Calculated properties

ordered In$_{0.75}$Al$_{0.25}$P (P$\bar{4}$m2, tetragonal) was studied in PBEsol, where its bulk modulus equals 71 GPa.

SrAl4 (I4/mmm) was studied in PBEsol, where its bulk modulus equals 58 GPa.

inverse perovskite Ca$_3$OPb was studied in r2SCAN, where its bulk modulus equals 58 GPa.

Within r2SCAN+rVV10, Cs$_2$HgPt (P$\bar{3}$m1, trigonal) is found to have a bulk modulus of 22 GPa.

Within r2SCAN, double hexagonal close-packed Nd is found to have a bulk modulus of 33 GPa. When it is measured, the bulk modulus is 32.7 GPa (298 K, isothermal).

B2 CuZn was studied in PBEsol, where its bulk modulus equals 136 GPa. Measurements on it find a bulk modulus of 116.2 GPa (from measured elastic constants).

Au$_3$Cu (Pm$\bar{3}$m, cubic) was studied in PET-OMAD-S (machine-learned potential), where its bulk modulus equals 156 GPa.

Within PET-OMAD-S (machine-learned potential), P$_2$Pd$_2$Sr (I4/mmm, tetragonal) is found to have a bulk modulus of 113 GPa.

LuPtAuIn (F-43m) was studied in PBE, where its bulk modulus equals 111 GPa.

Within PET-OMAD-S (machine-learned potential), ordered In$_{0.5}$Al$_{0.5}$Sb (R3m, rhombohedral) is found to have a bulk modulus of 47 GPa.

Within PET-OMAD-S (machine-learned potential), HgSr (Pm$\bar{3}$m, cubic) is found to have a bulk modulus of 31 GPa.

Within LDA, cubic diamond (C) is found to have a bulk modulus of 460 GPa. In the lab, it shows a bulk modulus of 442 GPa (diamond).

Within r2SCAN+U, BeMnAlO4 (Pnma) is found to have a bulk modulus of 205 GPa.

Within PET-MAD-S 1.6 (machine-learned potential), TiMo2 (I4/mmm) is found to have a bulk modulus of 162 GPa.

CuLi$_2$Pb (F$\bar{4}$3m, cubic) was studied in LDA, where its bulk modulus equals 60 GPa.

AuCs$_3$Ge$_2$Pb$_2$ (Pmmn, orthorhombic) was studied in r2SCAN+rVV10, where its bulk modulus equals 18 GPa.